First-principles data

According to PET-OMAD-S (machine-learned potential), InGa2AlP4 [P-42m] has an E_f of -0.38 eV per atom. At the DFT-r2SCAN level, Al3C4YZr [P63mc, no. 186] shows an E_f of -0.51 eV per atom. According to DFT-r2SCAN, PbNb2O6 [C2/c] has an E_f of -2.61 eV per atom. According to DFT-r2SCAN, HgCd2 [P-3m1] (no spin) has an E_f of 0.04 eV per atom. According to AM05, Hf2CP [R3m] (remark: doubtful: it includes the strain energy of another functional's geometry) has an E_f of -0.41 eV per atom. At the DFT-r2SCAN level, AlC2Zr [R-3m, no. 166] shows an E_f of -0.18 eV per atom. At the DFT-r2SCAN level, ScTaO4 [Pc] shows an E_f of -3.45 eV per atom. According to r²SCAN+U+rVV10, K3Mo2Cl9 [R3] has an E_f of -1.72 eV per atom. According to DFT-r2SCAN, AlBa2F7 [P42/m, no. 84] has an E_f of -4.09 eV per atom. According to PET-OMat-S+D3(BJ) (machine-learned potential), OsSe2 [Pnnm, no. 58] has an E_f of -0.22 eV per atom. Measurements on OsSe2 (Pa-3) find a formation enthalpy of -0.415 eV/atom (298 K). According to DFT-r2SCAN, Mg4P6N12S [I-43m] has an E_f of -1.02 eV per atom. At the DFT-PBE level, AsHfRb3S2 [Cm, no. 8] shows an E_f of -1.00 eV per atom. According to DFT-r2SCAN, LiSi [I41/a, no. 88] has an E_f of -0.21 eV per atom. In the lab, it shows a formation enthalpy of -36.61 kJ/mol (powder, 298 K). According to DFT-PBE, RbSTl [P21/m, no. 11] has an E_f of -0.73 eV per atom. According to r²SCAN+rVV10, As2O8Pb3 [P21/c, no. 14] has an E_f of -1.50 eV per atom. When it is measured, the formation enthalpy is -1780.2 kJ/mol (298 K). At the r²SCAN+rVV10 level, CaSnTe2 [P4/mmm, no. 123] shows an E_f of -1.09 eV per atom.